With r2SCAN meta-GGA, we obtain for the Ga3Ti2Zn(130) surface (space group Cmmm, No. 65) a specific surface energy of 1.69 J m⁻².

With r2SCAN meta-GGA, we obtain for chalcopyrite BeN2Si (space group I-42d, No. 122) a peak center of the strongest Raman line of 726 cm^-1, a percentage of the total Raman spectral area in the strongest line of 61, a scattering efficiency of the strongest Raman line of 69 ×10⁻⁹ per cm per sr, a total Raman scattering efficiency of 110 ×10⁻⁹ per cm per sr and a directionally averaged high-frequency permittivity of 4.29.

With DFT (PBEsol), we obtain for the MgSrZn(11-20) surface (space group P-6m2, No. 187) (7.2 Å thick film) (remark: doubtful) a DOS within ~0.2 eV of EF of 0.896 states/eV per atom.

With r2SCAN meta-GGA, we obtain for AuNi2Y3 (space group P4/mmm, No. 123) a partial DOS of Y 4d states at EF per eV and Y atom of 0.64, a partial DOS of Ni 3d states at EF per eV and Ni atom of 0.51 and a partial DOS of Au 5d states at EF per eV and Au atom of 0.080.

With DFT (PBEsol), we obtain for F6Li2Ti (space group P-31m, No. 162) a softest optical mode frequency at q = 0 (negative if unstable) of 170.2 cm^-1, an average high-frequency dielectric constant of 2.595, an orientationally averaged refractive index in the long-wavelength limit of 1.611 and a double refraction (ne − no) of 0.019.

Calculations on Bi2CuO12Se4 (space group P2_1/c, No. 14) with r2SCAN+U yield an E_VBM − E_VBM(opposite spin) of 0.23 eV and a CBM offset between the two spin channels of 1.78 eV.

Experiment gives unstrained SiO2 (C2/c) a volume of 12.67 Å³/atom (298 K, diffraction). Calculations on moganite (SiO2) (space group C2/c) (+1.5% biaxial strain in the (010) plane) with r2SCAN+D3(BJ)-ATM yield a volume of 12.7 Å3/atom.

Calculations on Pd2PtSn4 (space group R-3m, No. 166) with r2SCAN meta-GGA yield an imaginary part of the interband dielectric function at 3 eV of 13 and an imaginary part of the interband dielectric function at 5 eV of 6.7.

Calculations on NSc4 (space group C2/c, No. 15) with r2SCAN meta-GGA yield a volume of 19.8 Å3/atom.

With HSE06 hybrid DFT, we obtain for DyLi3Sb2 (space group P-3m1, No. 164) an intrinsic Seebeck coefficient along the a axis at 300 K of -239 uV/K, an intrinsic Seebeck coefficient along the a axis at 600 K of -183 uV/K, an intrinsic Seebeck coefficient along the a axis at 900 K of -157 uV/K, an intrinsic Seebeck coefficient along the c axis at 300 K of 203 uV/K, an intrinsic Seebeck coefficient along the c axis at 600 K of 150 uV/K and an intrinsic Seebeck coefficient along the c axis at 900 K of 134 uV/K.

With r2SCAN meta-GGA, we obtain for ordered Hf0.5Ti0.5SiAs (space group P4mm, No. 99) a reflectance at a wavelength of 450 nm of 52 %, a reflectance at a wavelength of 550 nm of 46 %, a reflectance at a wavelength of 633 nm of 45 % and a reflectance at a wavelength of 650 nm of 45 %.

Calculations on a neutral Se-on-Ga antisite (next to 1 Ga and 3 Se) in Ga2SeS (space group R3m) (28-atom cell) with r2SCAN meta-GGA yield a total magnetic moment per cell of 3.001 μB and a max. atomic spin moment ms of 0.594 μB.

Calculations on CaIrMnP2 (space group I-4m2, No. 119) with r2SCAN with spin–orbit coupling yield an orbital contribution to the Ir magnetic moment with spins oriented along the c axis of 0.006 μB.

Calculations on AcIn2PuTe4 (space group P2/m, No. 10) with r2SCAN+rVV10 yield a ΔE_hull of 89 meV per atom, a cohesive energy of 3.93 eV atom⁻¹, a density ρ of 6.83 g/cc and an E_form (SOC) of -1.053 eV atom⁻¹.

With r2SCAN meta-GGA, we obtain for Ba4BiO8Ta (space group Cmmm, No. 65) an enthalpy of formation of -2.78 eV atom⁻¹.

Calculations on Ba3MgMo2O9 (space group C2, No. 5) with r2SCAN+U shifted to the HSE06 gap yield a refractive index (589 nm, 19° from c) of 1.17, an index of refraction along b at a wavelength of 589 nm of 2.20 and a refractive index for 589 nm light polarised at an angle of 18° to the a-axis of 2.52.

With r2SCAN meta-GGA, we obtain for Nb2MoIr3Co6 (space group Pmmm) (-1.2% biaxial strain in the (001) plane) (remark: doubtful) an energy relative to the unstrained structure of 4.179 meV per atom and a mean in-plane stress (negative in compression) of -4.555 GPa.

With r2SCAN meta-GGA, we obtain for AlCuSeTe (space group Cc, No. 9) an elastic constant C46 of -1.0 GPa.

Experiment gives AuCsI3 (I4/mmm) a band gap of 1.31 eV. Calculations on mixed-valence perovskite AuCsI3 (geometry from r2SCAN plus rVV10 nonlocal correlation) with HSE06 with spin-orbit coupling yield a calculated band-gap energy of 0.73 eV.

Calculations on LuRbS4Si (space group Pnma, No. 62) with r2SCAN+rVV10 shifted to the HSE06 gap yield a refractive index n (λ → ∞) of 2.15, an optical dielectric constant of 4.63, a refractive index at 589 nm of 2.22, a birefringence in the long-wavelength limit of 0.064, a 589 nm birefringence of 0.077 and an Abbe coefficient of 22.

Calculations on AgLa5Te8 (space group I-4, No. 82) with r2SCAN+rVV10 (remark: has imaginary modes; without LO-TO splitting) yield a highest optical phonon frequency at Γ of 140 cm^-1.

Calculations on Nb3Pd (space group Pm-3n, No. 223) with r2SCAN meta-GGA yield a largest normal-mode wavenumber at the simulation cell's Brillouin-zone center of 246.2 cm^-1, an isotropic Poisson ratio (VRH) of 0.327, a longitudinal sound velocity vl (polycrystalline) of 5.692 km/s, an isotropic aggregate VS of 2.883 km/s and a ΘD (elastic) of 372.1 K.

With r2SCAN meta-GGA, we obtain for the Bi2O2S(100) surface (space group Pnnm, No. 58) (terminated by O over Bi and S) an outward relaxation of surface O atoms relative to the slab center of -0.10 Å.

With r2SCAN+rVV10, we obtain for the Ti3AlC2(0001)/GdVO4(110) interface a shortest distance across the interface of 2.06 Å and an interface dipole potential of 0.01 eV.

Calculations on the VZn3(111) surface (space group P4/mmm, No. 123) (terminated by VZn3 over VZn3) with r2SCAN meta-GGA yield a specific surface energy of 1.44 J m⁻².

Calculations on SrTi(PO4)2 (space group C2/c) with r2SCAN meta-GGA yield a phonon cut-off frequency ν_max of 1195 cm^-1, a maximum ωLO(Γ) of 1194 cm^-1, a phonon band centre of 482 cm^-1, a Debye characteristic temperature from the first moment of the phonon spectrum of 924 K, a largest phonon band gap of 235 cm^-1 and an energy of zero-point lattice vibrations of 89.6 meV per atom.

With r2SCAN meta-GGA, we obtain for AmZnSbO (space group P4/nmm) an enthalpy of formation of -1.60 eV atom⁻¹.

With r2SCAN+rVV10, we obtain for MgSn4Te5 (space group R-3m) a modulus of elasticity in shear of 27.7 GPa, a Young's modulus of 69.6 GPa, a negative ratio of transverse to axial strain of 0.26, a density ρ of 6.15 g/cc, a modulus of hydrostatic compression of 47.6 GPa and a universal anisotropy factor AU of 1.1.

With r2SCAN+rVV10, we obtain for Zr-terminated CaZrO3(010) with a RuAl(110) overlayer a metal–substrate distance of 1.49 Å.

Calculations on Ag2BaSe4Sn (space group I222, No. 23) (evaluated at temperature T = 300 K) with r2SCAN+rVV10 yield a third-order force as a percentage of the second-order force for classical thermal displacements of 22, a percentage contribution of four-phonon processes to the scattering of heat-carrying phonons of 27 and a percentage contribution of tunneling to thermal conductivity of 27.

With r2SCAN+rVV10 with HSE06 band edges, we obtain for an AlAs(110)/CeO2(110) stack a valence-band offset (AlAs minus CeO2) of 2.60 eV and a conduction-band offset (AlAs minus CeO2) of 1.10 eV.

Calculations on Zr on La's site in LaSbS2Br2 (space group P21/c) (site 4e at 0.38 0.62 0.26) with r2SCAN+rVV10 with HSE06 band edges yield a FWHM at 300 K of the luminescence from hole capture by a centre of charge 0 of 0.35 eV.